mercury zinc sulfide HgZnS2 (Cm), point defect F_S, site 2a at 0.67 0 0.52 by HSE06 (remark: further charges may be stable) → trap level E_t − E_v (−/+) 1.49 eV, trap depth E_c − E_t (−/+) 0.03 eV
Zr2AsTe2 (R-3m) by r2SCAN+rVV10 → average imaginary part of the interband relative permittivity (800–2500 nm) 9.2
stannite Cu2HgGeTe4 by r2SCAN+rVV10 → C11 74.1 GPa, C12 44.8 GPa, C13 45.8 GPa, C33 70.8 GPa, C44 31.4 GPa, C66 31.0 GPa
diindium trisulfide (Cmc2_1), freestanding sheet, 2 layers by HSE06+D3 → energy of cleavage 0.24 J m⁻²
intermetallic Fe3Co5 (Im-3m) by r2SCAN → D(E_F) 0.58 per eV per atom
C30H30Gd2N2O16 (P-1) by r2SCAN+rVV10 shifted to the HSE06 gap → direct absorption edge (α = 1 μm⁻¹) 4.45 eV, calculated offset of the absorption onset above the band gap 0.03 eV, direct absorption edge (α = 10 μm⁻¹) 4.81 eV, α_dir(589 nm) 0.00 per μm, ideal solar conversion efficiency of a 0.5 micron thick PV cell without phonon-assisted absorption 0.0 %
TlTaV2O8 (Pnma) by r2SCAN → main component V_zz of the EFG tensor at Tl -5.73 ×10²¹ V/m², η of the EFG at Tl 0.94, main component V_zz of the EFG tensor at Ta -4.85 ×10²¹ V/m², η of the EFG at Ta 0.45, abs(C_Q) for Ta 372 MHz, position of the highest-frequency peak in the tantalum NQR spectrum 78.0 MHz
alpha-silver antimony disulfide (C2/c), -1.2% biaxial strain in the (100) plane by PBEsol (remark: doubtful) → hole eff. mass (directional harmonic avg.) 0.425 m₀
La2Pd4Ge3P (P-4m2) by r2SCAN → interband part of Im ε(ω) at a photon energy of 3 eV 7.7, interband part of Im ε(ω) at a photon energy of 5 eV 7.6
hedyphane (Ca2Pb3(AsO4)3Cl) by r2SCAN → mean Bader basin volume V_Bader of Ca 12.1 Å3, mean Bader basin volume V_Bader of Pb 21.8 Å3, mean Bader basin volume V_Bader of As 7.8 Å3, mean Bader basin volume V_Bader of O 15.2 Å3, mean Bader basin volume V_Bader of Cl 26.1 Å3
tin zirconium fluoride SnZrF6 (Fm-3m) by PET-MAD-S 1.6 (machine-learned potential) → volume 21.7 Å³/atom [lab value: SnZrF6 (P2/c): volume 13.83 Å³/atom (295 K, diffraction)]
iron(III) oxyfluoride (P4_12_12) by r2SCAN+U shifted to the HSE06 gap → refractive index in the long-wavelength limit 2.00, ε_∞ 3.99, refractive index at 589 nm 2.09, Δn(λ → ∞) 0.024, birefringence value (Δn) at λ = 589 nm 0.015, ν_d 13
Ba3ZnRuIrO9 (P-3m1) by r2SCAN → average Bader charge of Ba 1.62 e, average Bader charge of Zn 1.44 e, average Bader charge of Ru 2.00 e, average Bader charge of Ir 1.91 e, average Bader charge of O -1.13 e
Cs2Ba(O2)2 (I-42d) by r2SCAN → ΔE(VB1–VB2) 0.00 eV
Ga4Hf4N4S3 (P-3m1) by r2SCAN+rVV10 → hyperbolic window width ΔE 0.48 eV, C*_ab 25, CIE L* 72, CIELAB a* 3, CIELAB b* 25, minimum plasma frequency over polarization directions 0.17 eV
intermetallic Fe6Co (C2/m) by r2SCAN + SOC → magnetocrystalline anisotropy energy 0.0070 meV per magnetic atom, hardness parameter κ 0.14, spin magnetisation 2.54 T
amorphous Al–Si–O–N (35.1 at.% Al, 8.8 at.% Si, 28.1 at.% O and 28.1 at.% N) by r2SCAN+rVV10 (remark: a learned potential made the glass; this method failed its lab check; its conductivities tend to be low) → κ_AF at room temperature 1.45 W/(m K), thermal diffusivity at room temperature 0.632 mm²/s
(101)-oriented scheelite-type barium tungsten oxide surface, terminated by Ba over O by r2SCAN → mean in-plane tensile surface stress 0.1 N/m
Ga3AlPAs3 (Amm2), +0.75% biaxial strain in the (001) plane by PBEsol → volume 22.2 Å³/atom
Cu2FeAsO6 (P1), at 300 K by r2SCAN+U → median free path of the heat carriers 29 nm, median phonon group velocity (heat-carrying modes) 3.4 km/s, median phonon scattering time for heat-carrying modes 6.9 ps
Zr2N2Se (P63/mmc), at 4 GPa by PBEsol (remark: without LO-TO splitting) → highest phonon wavenumber at q = 0 (without LO–TO splitting) 638 cm-1
terbium monosulfide (Fm-3m) by r2SCAN → interband part of Im ε(ω) at a photon energy of 0.5 eV 4.4, interband part of Im ε(ω) at a photon energy of 0.75 eV 1.9, interband part of Im ε(ω) at a photon energy of 1 eV 1.2, interband part of Im ε(ω) at a photon energy of 1.25 eV 1.2, interband part of Im ε(ω) at a photon energy of 1.5 eV 1.1, interband part of Im ε(ω) at a photon energy of 2 eV 0.97
ReIr (P-6m2) by r2SCAN → N(E_F) including spin-orbit coupling 0.63 per eV per atom
barium strontium oxide BaSr3O4 (Pm-3m), -1% biaxial strain in the (001) plane by HISS (remark: without LO-TO splitting) → highest phonon wavenumber at q = 0 (without LO–TO splitting) 330 cm-1